SevenNet-0 (machine-learned potential) gives orthorhombic TaNbSb₂O₁₀ in Amm2 a lowest q = 0 optical phonon frequency ν_opt (minus sign if imaginary) of 64.41 cm⁻¹.
PBEsol gives MgCN2 in R-3m (+3% uniaxial strain along [0001], other dimensions held) an E_strained − E_unstrained of 11.13 meV/atom and an axial stress under uniaxial loading (tensile positive) of 11.07 GPa.
r²SCAN+rVV10 shifted to the HSE06 gap gives rhombohedral yttrium iron iodide (Y₇FeI₁₂) in R3̄ a n(0) of 2.72, a high-frequency dielectric constant of 7.42, an index of refraction at 589 nm of 2.59, a static electronic birefringence of 0.260, a birefringence (λ = 589 nm) of 0.210 and a photon energy hν at the 1 per micron onset of direct absorption of 0.62 eV.
r²SCAN gives tetragonal Ce₂Cu₂As₃O in P4/nmm an atomic volume of 18.1 Å³ per atom.
PBEsol gives triclinic zinc cadmium aluminum selenide (Zn₂CdAl₂Se₆) in P1 an atomic volume of 24.5 Å³ per atom.
HSE06 gives tetragonal potassium silver chloride (K₄AgCl₆) in P4/mnc a calculated minimum vertical gap between the valence and conduction bands of 1.34 eV.
r²SCAN predicts that Ge substituting for P in LiHAlPO5 in P-1 (1 in 4) has a total magnetization of the cell of 1 μB and a maximum site-projected spin moment of 0.384 μB.
LDA predicts that triclinic Hg₂PI₂ in P1̄ (remark: doubtful) has an electron band mass of 0.46 mₑ.
r²SCAN predicts that Na2LaPuO6 in P21/c has an enthalpy of formation of -2.64 eV atom⁻¹.
r²SCAN predicts that monoclinic Y-Pd-Zn compound Y₄Pd₂Zn₅ in P2/m has an unscreened intraband plasma energy of 3.74 eV, a minimum unscreened plasma energy over polarizations of 3.19 eV, an energy of the lowest-lying plasmon of 12.58 eV, a −ε′/ε″ (633 nm) of 0.61, a total solar absorptance of an opaque surface of 34 % and a luminous transmittance T_lum for a 10 nm thin film of 34 %.
HSE06+SOC gives free holes in cubic barium cadmium uranium oxide (Ba₂CdUO₆) in Fm3̄m a Seebeck coefficient at 900 K and a carrier concentration of 1e+18 cm⁻³ of 780 uV/K, a Seebeck coefficient at 900 K and a carrier concentration of 1e+19 cm⁻³ of 582 uV/K, a Seebeck coefficient at 900 K and a carrier concentration of 1e+20 cm⁻³ of 384 uV/K and a Seebeck coefficient at 900 K and a carrier concentration of 1e+21 cm⁻³ of 191 uV/K.
HSE06 gives CuCr2O4 in I41/amd a largest local moment of 2.48 μB and a net magnetization of 1.14 T. Experiment gives it an ordered moment of 2.61 μB (for Cr, the total of its ferrimagnetic and antiferromagnetic components, at 2 K, by neutron diffraction, on a powder) and a saturation moment per atom of 0.071 μB (tetragonal spinel (c/a < 1), approximate).